Computed values

crystal & symmetry & case & theory & remark & result & expt. \\
\hline
TlNiTeO6 & P42nm, No. 102 & - & r²SCAN+U & - & ab-plane effective electron mass 4.6 m₀; effective electron mass in the c direction 4.5 m₀ & - \\
defect-spinel Al2S3 & - & Be_Al center, at (0, 0.25, 0.2), Wyckoff 8e, for the growth condition that minimizes the defect's E_f & r²SCAN with HSE06 band edges & further charges may be stable & defect formation energy E^f for a mid-gap Fermi level 0.27 eV & - \\
wittichenite (BiCu3S3) & - & - & r2SCAN & - & formation energy relative to the convex hull 12 meV per atom; cohesive energy 3.55 eV/atom; crystallographic density Dx 6.12 g/cm³; E_form (SOC) -0.259 eV/atom & density 6.19 g/cm³ (wittichenite, calculated from X-ray cell), formation enthalpy -210 kJ/mol (at 298 K, by electromotive force measurements) \\
YMg3Au4 & P4/mmm, No. 123 & - & r2SCAN & - & first-neighbor distance r(Mg–Au) 2.85 Å; first-neighbor distance r(Y–Au) 2.99 Å & - \\
MnPd2Ga(100) surface & I4/mmm, No. 139 & t_film = 4.0 Å & HSE06 & doubtful: it includes the strain energy of another functional's geometry & E_surf 1.23 J/m2 & - \\
Mg13Al14 & Im-3m, No. 229 & - & r2SCAN & - & average Bader volume of Mg 7.5 Å³; average Bader volume of Al 26.6 Å³ & - \\
Bi2Co2O7 & Fd-3m, No. 227 & - & r²SCAN+U & - & plasma frequency 0.45 eV; √⟨v_F²⟩ 0.90 ×10⁵ m/s; ρ0λ product 322 ×10⁻¹⁶ Ω m²; degree of transport spin polarisation -87 % & - \\
MgHf2Zr & P4/mmm, No. 123 & - & r2SCAN & - & Hf 5d partial density of states at the Fermi level per eV per Hf atom 1.17; Zr 4d partial density of states at the Fermi level per eV per Zr atom 0.59 & - \\
AgAsO4 & C2/c, No. 15 & - & r2SCAN & - & maximum polar-mode LO frequency ωLO 867 cm^-1 & - \\
Cs3Sr2CeO6 & C2/m, No. 12 & - & r2SCAN & - & E_form -2.38 eV/atom & - \\
CaLaMn2O6 & P21/m, No. 11 & - & r²SCAN+U & - & E_form -2.80 eV/atom & - \\
YSb3Se6 & P21/m & - & HSE06 & - & theoretical smallest direct band-gap energy Eg,dir 1.23 eV & - \\
AuGe2 & Pnnm, No. 58 & - & r2SCAN & - & Ge–Ge nearest-neighbor distance 2.49 Å; first-neighbor distance r(Au–Ge) 2.55 Å & - \\
ZrPdAl2 & Pnma, No. 62 & - & r2SCAN & - & worst-axis ρ0λ 98.7 ×10⁻¹⁶ Ω m² & - \\
CrNb2O6 & C2/m, No. 12 & - & HSE06 & - & theoretical smallest direct band-gap energy Eg,dir 2.40 eV & - \\
cubic Cu (100)/cubic FeS2 (100) stack & - & - & r²SCAN+rVV10 & - & d_min (film–substrate) 2.17 Å; interface dipole Δ -0.0712 eV & - \\
ZnAlON & Pmc21, No. 26 & - & HSE06 & - & theoretical band-gap energy 2.51 eV & - \\
cubic LaCrO3 & - & - & r²SCAN + SOC & - & orbital contribution to the Cr magnetic moment with spins oriented along the a axis -0.021 μB & - \\
CaPtGe2 & Cmcm, No. 63 & - & r2SCAN & - & electronic density of states at the Fermi level N(EF) 0.30 per eV per atom & - \\
Ta5NbC6 & C2/m, No. 12 & - & r2SCAN & - & elastic stiffness C11 625 GPa; elastic stiffness C12 172 GPa; elastic stiffness C13 209 GPa; elastic stiffness C22 629 GPa; elastic stiffness C23 206 GPa; elastic stiffness C33 590 GPa & - \\
UWC2 & Pnma & - & r2SCAN & - & worst-axis ρ0λ 53.6 ×10⁻¹⁶ Ω m² & - \\
L-SbOF & Pnma & - & HSE06 & - & optical permittivity ε_opt 3.72; index of refraction (n) 1.93; birefringence Δn 0.308; below-bandgap Fresnel reflectance 0.101; electronic polarisability 5.49 Å³ per formula unit & - \\
GaAl(BO3)2 & R-3, No. 148 & - & r2SCAN & - & shear modulus 134 GPa; modulus of elasticity 334 GPa; Poisson ratio (ν) 0.25; crystallographic density Dx 4.32 g/cm³; B 214 GPa; elastic anisotropy (universal index) 0.45 & - \\
Bi2(SO4)3 & R-3c, No. 167 & - & r2SCAN & - & bismuth electric field gradient (Vzz) 3.45 ×10²¹ V/m²; (Vxx − Vyy)/Vzz at the Bi site 0.00; magnitude of e²qQ/h at the Bi site 35.2 MHz; highest pure quadrupole resonance frequency of bismuth 5.87 MHz; sulfur electric field gradient (Vzz) 0.42 ×10²¹ V/m²; (Vxx − Vyy)/Vzz at the S site 0.56 & - \\
Fe4Ni5 & I4/mmm, No. 139 & - & r2SCAN & - & bulk modulus K 198 GPa & - \\
Hf4Mn3Rh & P2/m, No. 10 & - & r2SCAN & - & shear modulus 48.3 GPa; modulus of elasticity 126 GPa; Poisson ratio (ν) 0.30; crystallographic density Dx 11.6 g/cm³; B 104 GPa; elastic anisotropy (universal index) 1.5 & - \\
Ba3Cu2Sc2O5S2 & I4/mmm, No. 139 & holes & r²SCAN + SOC & - & absolute Seebeck coefficient S(T = 600 K) at doping level N = 1e+18 cm⁻³ 677 μV/K; absolute Seebeck coefficient S(T = 600 K) at doping level N = 1e+19 cm⁻³ 479 μV/K; absolute Seebeck coefficient S(T = 600 K) at doping level N = 1e+20 cm⁻³ 281 μV/K; absolute Seebeck coefficient S(T = 600 K) at doping level N = 1e+21 cm⁻³ 91 μV/K & - \\
Li3BiO4 & P2/c, No. 13 & - & PET-OMAD-S (machine-learned potential) & - & cell volume per atom 10.2 Å³/atom & - \\
Sr3Al2WO9 & P-3m1 & - & r2SCAN & - & first-neighbor distance r(Al–O) 1.85 Å; first-neighbor distance r(W–O) 1.92 Å; first-neighbor distance r(Sr–O) 2.62 Å & - \\
MgPd2Ga & P4/mmm, No. 123 & - & r2SCAN & doubtful: it relaxed to a cell whose proportions differ from the given one's by over 8% & lowest q = 0 optical phonon frequency ν_opt (minus sign if imaginary) 91.00 cm^-1 & - \\
Cr2C & Pnma, No. 62 & - & r2SCAN & - & max. atomic-sphere spin moment ms 1.66 μB; total energy of the lowest non-AM ordering minus that of the lowest AM ordering -42 meV per magnetic atom & - \\
Rb2CrCl5 & P4/mmm, No. 123 & - & HSE06 & - & largest unsigned sphere-projected magnetic moment among chromium sites 2.75 μB & - \\